Computed values

hexagonal diamond Si in P63/mmc, +1.5% uniaxial strain along [11-20] | SCC-DFTB (tight binding) | V/N 20.5 Å3/atom [measured: unstrained Si (Fd-3m): volume = 20.02 Å³/atom (298 K, diffraction)]